orthorhombic AlFeO3 | r2SCAN+U | hole effective density of states (Nv) at 300 K: 7.3e+19 per cm³ | separation of the two highest valence bands in the VBM spin channel: 0.08 eV | splitting between the highest spin-up and highest spin-down valence states: 0.29 eV
Ru3MnY2 (P6_3/mmc) | r2SCAN | ⟨V_Bader⟩(Y): 14.8 Å3 | ⟨V_Bader⟩(Mn): 14.3 Å3 | ⟨V_Bader⟩(Ru): 21.1 Å3
RbGa3 (I-4m2), at 300 K | r2SCAN | upper cut-off frequency enclosing 50% of the integrated spectral thermal conductivity κ(ω) for 100 nm grains: 43 cm⁻¹ | upper cut-off frequency enclosing 90% of the integrated spectral thermal conductivity κ(ω) for 100 nm grains: 94 cm⁻¹
Ga4Ni9Mn3 (P4/mmm) | r2SCAN+DMFT at 600 K with a fixed double counting | magnetic-ion share of the DMFT DOS at the gap edge where that share is smaller (0 if gapless or if a wide band sets the gap): 0.00 % | DMFT lasting moment m averaged over the Mn sites: 3.43 μ_B
TaTlS3 (Pnma), chlorine dopant on a sulfur site (Cl_S), Wyckoff 4c, x = 0.25, y = 0.25, z = 0.79, in the chemical potential limit that most favors the defect | r2SCAN with HSE06 band edges | defect formation energy at mid-gap: -0.17 eV
Al5As2PSe3 (Pmm2), T = 600 K | r2SCAN | median v_g (heat carriers, highest-κ direction): 2.0 km s⁻¹ | τ_median of heat carriers along the axis of largest κ: 11 ps
CoBa4I2O12 (R-3m) | r2SCAN | paramagnetic Curie–Weiss temperature: -116 K
AuZr4Hf (P4/mmm) | SevenNet-0 (machine-learned potential) (remark: doubtful: it relaxed to a cell whose proportions differ from the given one's by over 8%) | highest Γ-point phonon frequency of the simulation cell: 163.7 cm⁻¹
WB2 (Cmcm) | PBEsol | density: 12.28 g cm⁻³ | energy relative to competing phases: 323 meV/atom | DOS at E_F: 0.18 per eV per atom [experimental value: WB2 (phase not stated): density 13 g/cm³]
CdGeN2 (Pna2_1), oxygen dopant on a nitrogen site (O_N), site at 0.05 0.59 0.34, multiplicity 4, Wyckoff letter a | HSE06 | (+/0) defect level above the top of the valence band: 2.25 eV | (+/0) defect level below the bottom of the conduction band: 0.02 eV
CdS (P6_3mc) | HSE06 | theoretical band gap E_g: 2.12 eV [experimental value: CdS (phase not stated): band gap 2.4 eV (bulk crystal)]
SnTiZr (P31m), neutral vacant titanium site (Va_Ti), 27-atom supercell, referenced to the pure elements | PET-OMat-S (machine-learned potential) | formation enthalpy: 1.51 eV
Cu3Ag5 (P4/mmm), -1.5% uniaxial deformation along [110] | PET-OMat-S (machine-learned potential) | average volume per atom: 15.5 Å^3/atom
AlAgAuY (F-43m), at the lattice parameters of YAuAgIn | revTPSS | density of states N(E) averaged over approximately E_F ± 0.2 eV: 0.402 states/eV per atom | average band velocity magnitude at E_F: 6.832 10⁵ m/s
BaAl(BO3)F2 (P63/m), electrons | HSE06 + SOC | S (300 K, doping 1e+18 cm⁻³): -392 μV/K | S (300 K, doping 1e+19 cm⁻³): -202 μV/K | S (300 K, doping 1e+20 cm⁻³): -59 μV/K
SnMg2Y (P4/mmm) | r2SCAN | 11 component of the elastic stiffness tensor in Voigt notation: 108 GPa | 12 component of the elastic stiffness tensor in Voigt notation: 49.4 GPa | 13 component of the elastic stiffness tensor in Voigt notation: 23.8 GPa | 33 component of the elastic stiffness tensor in Voigt notation: 98.7 GPa | 44 component of the elastic stiffness tensor in Voigt notation: 48.4 GPa | 66 component of the elastic stiffness tensor in Voigt notation: 57.1 GPa
SnGa2Rh (Cmcm) | r2SCAN | imaginary dielectric function ε_2 (interband only) at 3 eV: 18 | imaginary dielectric function ε_2 (interband only) at 5 eV: 11
Tl (P6_3/mmc) | vdW-DF-cx | unit cell dimension a: 3.473 Å | unit-cell parameter c: 5.513 Å [experimental value: a = 3.45, c = 5.52 Å (α, hexagonal)]
B1 CrN | HSE06 | bulk modulus B: 277 GPa [experimental value: bulk modulus 257 GPa (powder, 300 K, synchrotron X-ray diffraction in a large-volume press)]
BaCaSnF8 (Cm) | PBEsol | average volume per atom: 15.9 Å^3/atom
SnRhPt2 (P4/mmm) | PBEsol + SOC | electrical resistivity along the a axis at 300 K: 45 μΩ cm | c-axis resistivity at 300 K: 31 μΩ cm
ZrNi2Al5 (I4/mmm) | PET-OMat-S (machine-learned potential) | formation energy per atom: -0.59 eV/atom
InNb4O5F (P4/mmm) | r2SCAN | real relative permittivity (n² − k²) at 633 nm: 10 | imaginary dielectric function ε_2(633 nm): 14
GaBa2SbO (P2_1/m) | r2SCAN and r2SCAN+rVV10 | ε_∞: 9.80 | phonon contribution to the static permittivity: 8.38 | refractive index: 3.13 | birefringence Δn: 0.690 | below-gap reflectance: 0.266 | optical polarizability: 26.6 Å³ per formula unit
CuSiSO2 (Pmc2_1) | HSE06+D3(BJ) (remark: doubtful) | bulk modulus B: 44 GPa
Co10Ge3O16 (R-3m) | r2SCAN+U | convex hull distance ΔE_hull: 0.0 meV/atom | density: 5.94 g cm⁻³
AlCuBr4 (I-4) | SOGGA | lowest zone-center optical phonon frequency (negative if imaginary): 43.32 cm⁻¹
PrBO3 (Pnma) | r2SCAN | formation energy per atom: -3.28 eV/atom
ordered Hg0.2Zn0.8S0.6Se0.4 (Imm2) | SCAN | theoretical band gap E_g: 1.32 eV
ordered In0.5Ga0.5Se (I4/mcm), at the lattice parameters of InGaTe2 | PBEsol (remark: doubtful) | lowest zone-center optical phonon frequency (negative if imaginary): -40.13 cm⁻¹
SrCa6O17P4 (R-3m) | r2SCAN | 11 component of the elastic stiffness tensor in Voigt notation: 171 GPa | 12 component of the elastic stiffness tensor in Voigt notation: 77.8 GPa | 13 component of the elastic stiffness tensor in Voigt notation: 60.7 GPa | 33 component of the elastic stiffness tensor in Voigt notation: 160 GPa | 44 component of the elastic stiffness tensor in Voigt notation: 53.6 GPa | 14 component of the elastic stiffness tensor in Voigt notation: -19.2 GPa
Ga2Ti4VTa (I4/mmm), -1% isotropic strain within the (001) plane | r2SCAN | lowest zone-center optical phonon frequency (negative if imaginary): 91.50 cm⁻¹